Simulation summary

At the HSEsol level, RbTlCl2F2 [Cmcm] shows a volume of 25.2 Å³/atom. According to PET-OMat-S (machine-learned potential), B2 cobalt aluminide has a volume of 11.6 Å³/atom. According to r²SCAN, KBaPt2P2 [P-3m1] has a volume of 24.1 Å³/atom. At the r²SCAN level, CsNaTiO3 [Cmcm] shows a volume of 15.8 Å³/atom. According to DFT-LDA, gadolinium scandate [P3m1] has a volume of 12.1 Å³/atom. In experiments on GdScO3 (Pnma), the volume is 12.47 Å³/atom (diffraction). According to GGA-PBEsol, TaRhCoAl [P4mm] has a volume of 13.4 Å³/atom. At the rev-vdW-DF2 level, antiperovskite La3InN [Pm-3m] shows a volume of 27.3 Å³/atom. In the lab, it shows a volume of 26.96 Å³/atom (diffraction). According to CHGNet 0.3.0 (machine-learned potential), diamond-cubic germanium has a volume of 23.9 Å³/atom. As measured, it has a volume of 22.63 Å³/atom (298 K, diffraction). At the r²SCAN level, CsSn2Br5 [I4/mcm] shows a volume of 36.0 Å³/atom. When it is measured, the volume is 34.36 Å³/atom (diffraction). At the SevenNet-0 (machine-learned potential) level, CoNiGeSi3 [R3m] shows a volume of 13.6 Å³/atom. According to GGA-PBE, NaCl-type cesium iodide has a volume of 60.7 Å³/atom. Measurements on CsI (Pm-3m) find a volume of 47.62 Å³/atom (diffraction). At the HSE06+D3 level, lanthanum iodide [P63/mmc] shows a volume of 47.0 Å³/atom. At the GGA-PBEsol level, rock-salt magnesium selenide shows a volume of 20.2 Å³/atom. According to r²SCAN, Y3NiGa3Si2 [P-62m] has a volume of 18.7 Å³/atom. At the r²SCAN level, L12 LiAl3 shows a volume of 16.0 Å³/atom. At the DFT-LDA level, NaLi4 [R-3m] shows a volume of 21.8 Å³/atom. At the r2SCAN+rVV10 level, In2Ta3Cl9 [C2/m] shows a volume of 24.7 Å³/atom. At the r²SCAN level, potassium hexahydro-closo-hexaborate [Fm-3m] shows a volume of 12.1 Å³/atom. When it is measured, the volume is 12.33 Å³/atom (diffraction). At the r2SCAN+rVV10 level, NaWO3(OH)·H2O [P21] shows a volume of 9.8 Å³/atom. At the r2SCAN+rVV10 level, ZnSi(OH)6 [R3] shows a volume of 6.9 Å³/atom. At the PET-OMat-S (machine-learned potential) level, AlBP2 [P3m1] (+1.5% uniaxial strain along [1-100]) shows a volume of 16.3 Å³/atom. According to r2SCAN+rVV10, NiSi2P2 [P21/c] has a volume of 15.0 Å³/atom. At the HSE level, Li2IrSi [F-43m] shows a volume of 12.0 Å³/atom. According to GGA-PBEsol, Ni2GeSi [Pmc21] (-1.5% uniaxial strain along [100]) has a volume of 12.4 Å³/atom. According to r2SCAN+rVV10, rhombohedral germanium selenide [R3m] has a volume of 22.9 Å³/atom. Experiment gives GeSe (Pnma) a volume of 22.91 Å³/atom (diffraction). At the r²SCAN level, lithium chloride [Pnma] shows a volume of 20.9 Å³/atom. Measurements on LiCl (Fm-3m) find a volume of 17.00 Å³/atom (diffraction). According to GGA-PBEsol, tr3-calcium disilicide has a volume of 21.9 Å³/atom. In the lab, CaSi2 (P-3m1) shows a volume of 22.25 Å³/atom (diffraction). At the r²SCAN level, CdReF6 [P4/m] shows a volume of 17.3 Å³/atom. According to PET-OMat-S (machine-learned potential), Pb2SiGeC4 [P3m1] (2 + 2 superlattice) has a volume of 14.9 Å³/atom. At the GGA-PBEsol level, wurtzite indium nitride [P63mc] (+3% equibiaxial strain in (0001)) shows a volume of 15.9 Å³/atom. As measured, unstrained InN (P63mc) has a volume of 15.39 Å³/atom (diffraction). At the PET-MAD-S 1.6 (machine-learned potential) level, NbTiMo2 [Fm-3m] shows a volume of 16.5 Å³/atom. At the DFT-LDA level, Ta3V [Fm-3m] shows a volume of 16.0 Å³/atom.